First-principles data

compound & space group & functional & bulk elastic modulus [GPa] & lab value \\
\hline
MnNbSe4 & P2/m, monoclinic & r2SCAN+rVV10 & 35 & - \\
ScIr2 & P6_3/mmc, hexagonal & DFT (r2SCAN) & 239 & - \\
beta-FeB & Pnma & DFT (r2SCAN) & 237 & bulk modulus = 248 GPa (powder, X-ray diffraction in a diamond anvil cell to 24 GPa) \\
enargite-type Cu3PS4 & - & r2SCAN+rVV10 & 92 & - \\